First-principles data

NdGa3(BO3)4 (R32) / harmonic phonons in HSE06 (as a correction to r2SCAN's) / vibrational contribution to the entropy at T = 298 K at the HSE06 level: 292 J/(mol K) / lattice heat capacity at 298 K from HSE06 harmonic phonons: 310 J/(mol K) / ω_upper/ω_lower of the lowest phonon gap (HSE06, 1 if none): 1.18 / highest zone-centre mode wavenumber from HSE06 neglecting LO/TO splitting: 1359 cm^-1 / largest imaginary phonon frequency (HSE06, given as negative, 0 if none): 0 cm^-1 / lowest zone-center optical phonon frequency (HSE06, imaginary shown as negative): 29 cm^-1; vs experimental value: highest zone-centre phonon = 1333 cm⁻¹ (powder, IR absorption in KBr)
amorphous hafnium zirconium oxide (Zr/(Hf+Zr) = 0.4) / r2SCAN+rVV10 (remark: a learned potential made the glass) / vibrational contribution to the entropy at 300 K: 2.36 k_B per atom / zero-point vibrational energy: 67.9 meV per atom